Calculated properties

We ran DD-r2SCANH with spin-orbit coupling on Ca2La2MgTi3O12 (space group P-1) and found that its theoretical band-gap energy is 4.23 eV.
We ran HSE06 hybrid DFT on Li3CeU3Se8 (space group R-3m) and found that its theoretical band-gap energy is 0.00 eV.
When cyclohexasulfur (S) (under 0.5 GPa pressure) is calculated with vdW-DF3-opt1, the theoretical band-gap energy is 1.65 eV. Experiment gives S (native sulfur, Fddd) at ambient pressure a band gap of 2.6 eV (approximate).
When Y5PSe5 (space group C2/m) is calculated with HSE06 hybrid DFT, the theoretical band-gap energy is 0.00 eV.
We ran mBEEF on ordered W0.5Mo0.5O3 (space group R3m) (-1% uniaxial deformation along [0001]) and found that its theoretical band-gap energy is 2.44 eV.
We ran rev-vdW-DF2 on Ga6Al2Se5S3 (space group P3m1) (+1.5% isotropic strain within the (0001) plane) and found that its theoretical band-gap energy is 0.86 eV.
When Mo3Si2 (space group P4/mbm) (constrained to the Nb3Si2 lattice) is calculated with rMS-RPBEl, the theoretical band-gap energy is 0.00 eV.
When Li10N3Cl (space group P-6m2) is calculated with HSE06 hybrid DFT, the theoretical band-gap energy is 2.50 eV.
When Sc2Ni3 (space group Cmce) is calculated with DFT (PBEsol), the theoretical band-gap energy is 0.00 eV.
When alpha-SnSe (cell and ions relaxed in r2SCAN+rVV10) is calculated with HISS, the theoretical band-gap energy is 1.21 eV. When it is measured, the band gap is 0.94 eV (orthorhombic Pnma layered, powder, 300 K, diffuse reflectance).
When LiScO2 (space group I41/amd) is calculated with HSE06 hybrid DFT, the theoretical band-gap energy is 5.75 eV.
We ran r2SCAN meta-GGA on Pd3CuSb (space group P21/m) and found that its theoretical band-gap energy is 0.00 eV.
We ran HSE06 hybrid DFT on Na5Fe3F14 (space group P4/mnc) and found that its theoretical band-gap energy is 4.77 eV.
We ran r2SCAN+U on Rb8Fe2O7 (space group P21/c) and found that its theoretical band-gap energy is 2.05 eV.
We ran HSE06+D3(BJ) on VBr3 (space group C2/m) and found that its theoretical band-gap energy is 2.17 eV.
When Ag2CuAsS4 (space group C2) is calculated with HSE06 hybrid DFT, the theoretical band-gap energy is 1.48 eV.
We ran HSE06 hybrid DFT on Ag2SnGeS4 (space group Ama2) and found that its theoretical band-gap energy is 2.35 eV.
When NbIrSi (space group F-43m) is calculated with HSE06 hybrid DFT, the theoretical band-gap energy is 1.15 eV.
When Fe2CrV3O12 (space group P-1) is calculated with r2SCAN+U, the theoretical band-gap energy is 1.96 eV.
We ran G0W0 with spin-orbit coupling on BiSbO2S (space group P21/m) and found that its theoretical band-gap energy is 2.01 eV.
When TlTh2Se6 (space group Immm) is calculated with r2SCAN+rVV10, the theoretical band-gap energy is 0.00 eV.
When C13H9NO2 (space group P21) is calculated with HSE06 hybrid DFT, the theoretical band-gap energy is 3.60 eV.
When MgPt3O6 (space group Cmmm) is calculated with HSE06 hybrid DFT, the theoretical band-gap energy is 1.33 eV.
We ran HSE06 hybrid DFT on NaErO2 (space group C2/c) (remark: 4f levels left out) and found that its theoretical band-gap energy is 5.87 eV.
When BiIn2AsO6 (space group R3) is calculated with HSEsol, the theoretical band-gap energy is 4.24 eV.
When Sb2TeCl (space group R-3m) is calculated with HSE06 hybrid DFT, the theoretical band-gap energy is 0.15 eV.
We ran LC-ωPBE on bcc SF6 and found that its theoretical band-gap energy is 15.29 eV.
When K5SbO4F2 (space group Amm2) is calculated with HSE06 hybrid DFT, the theoretical band-gap energy is 4.82 eV.
We ran HSE06 hybrid DFT on AuSn2P (space group R-3m) and found that its theoretical band-gap energy is 0.00 eV.
We ran HSE06 hybrid DFT on C11H9CdN7O4 (space group P-1) and found that its theoretical band-gap energy is 4.14 eV.
We ran HSE06 hybrid DFT on K3ReS4 (space group Cmc21) and found that its theoretical band-gap energy is 1.73 eV.
We ran WC on AgScInAl (space group Pmmm) and found that its theoretical band-gap energy is 0.00 eV.